Simulation summary

When RuLaGe (P4/nmm) is calculated with r2SCAN+rVV10, the field gradient Vzz at La is -4.46 10²¹ V/m², the asymmetry η of the gradient at La is 0.00 and the frequency of ¹³⁹La's highest NQR line is 4.76 MHz.
We ran r2SCAN meta-GGA on YCs3Br6 (Fm-3m) (external pressure of 6 GPa) (remark: doubtful) and found that its hole mass (harmonic mean over directions) is 0.869 m_e.
When Ni2MgH3 (I4/mmm) is calculated with r2SCAN meta-GGA, the density of H s states at the Fermi level is 0.031 per eV per atom of any kind.
When Sr2CoReO6 (I4/m) is calculated with r2SCAN meta-GGA, the density is 7.04 g/cm³, the energy above competing phases is -16 meV/atom and the cohesive energy is 5.63 eV/atom.
We ran GW (G₀W₀@PBE) on rock-salt RbH (Fm-3m) and found that its calculated smallest direct gap is 5.123 eV. When RbH (Fm-3m) is measured, the optical gap is 4.91 eV (at an unstated temperature, by optical transmission).
When Co2KF7 (C2/m) is calculated with r2SCAN+U, the formation energy is -2.32 eV/atom.
We ran HSE06 hybrid DFT on CsAsSe2 (C2/m) and found that its volume is 48.5 Å³/atom. In experiments on CsAsSe2 (Pbca), the volume is 34.04 Å³/atom (diffraction).
When VNbAs4 (Cm) is calculated with DFT (PBE) (remark: without LO-TO splitting), the highest zone-center phonon is 316 cm-1.
When CaI2 (P-3m1) is calculated with HSE06+D3, the calculated least direct gap is 5.24 eV, the density is 4.27 g/cm³ and the energy above competing phases is -694 meV/atom. In the lab, it shows a density of 3.96 g/cm³ (288 to 298 K).
When Na2KRbBr4 (R-3m) (start: r²SCAN) is calculated with GW (G₀W₀@r2SCAN), the calculated band gap is 7.22 eV.
We ran HSE06 hybrid DFT on LaKS2 (P-3m1) and found that its calculated band gap is 3.55 eV. As measured, LaKS2 (R-3m) has an optical gap of 3.82 eV (at room temperature, from the photoluminescence excitation spectrum, on a lightly Eu-doped single crystal).
When AlGa2P2Sb (Cm) is calculated with vdW-DF, the electron effective mass is 0.07 m_e.